Laboratory data

formula, source, cell volume V [Å³]
"LaAl3Pd2 (P6/mmm, Z = 1, diffraction)", measured, 111.1
"Cs2TlVF6 (Fm-3m, 40 atoms per cell, diffraction)", measured, 787.4
"CsTmCdTe3 (Cmcm, 24 atoms per cell, 293 K, diffraction)", measured, 877
"Na (bcc, Im-3m, 2 atoms per cell)", measured, 75.96